Experiments find that CeZn (B2 (CsCl type), Pm-3m, 2 atoms per cell) has a unit-cell volume of 50.65 Å³.
Experiments find that Mg3N2 (cubic, Ia-3, Z = 16) has a unit-cell volume of 985.1 Å³.
Experiment gives C4H9N5S (P-1, 38 atoms per cell, 173 K, diffraction) a unit-cell volume of 358.9 Å³.
Experiment gives WCl4O (I4, 12 atoms per cell, diffraction) a unit-cell volume of 287.3 Å³.
Experiment gives TbAs (Fm-3m, Z = 4, diffraction) a unit-cell volume of 197.8 Å³.
Experiment gives K5AgN2O4 (Pbam, 24 atoms per cell, diffraction) a unit-cell volume of 537.9 Å³.
Experiments find that Ba2CoSi2O7 (C2/c, Z = 4, diffraction) has a unit-cell volume of 715.5 Å³.
Experiment gives LiCoPO4 (Pnma, 28 atoms per cell, 298 K, diffraction) a unit-cell volume of 284.2 Å³.
Experiment gives RuO2 (C4 (rutile) type, P42/mnm, 6 atoms per cell) a unit-cell volume of 63.74 Å³.
Experiments find that HfTe4Cl6 (P-1, Z = 1, diffraction) has a unit-cell volume of 339.6 Å³.
Experiment gives CaCO3 (Pnma, 20 atoms per cell, diffraction) a unit-cell volume of 227 Å³.
Experiment gives LaH2 (fluorite, Fm-3m, 12 atoms per cell, 298 K) a unit-cell volume of 181.9 Å³.
Experiment gives BiSBr (Pnma, 12 atoms per cell, powder X-ray diffraction) a unit-cell volume of 326.8 Å³.
Experiments find that ThSn3 (L1_2, Pm-3m, Z = 1) has a unit-cell volume of 105.1 Å³.
Experiments find that KCuC2 (P42/mmc, 8 atoms per cell, 298 K, time-of-flight neutron powder diffraction) has a unit-cell volume of 183.4 Å³.
Experiments find that UPSe (ZrSiS type, P4/nmm, 6 atoms per cell) has a unit-cell volume of 127.8 Å³.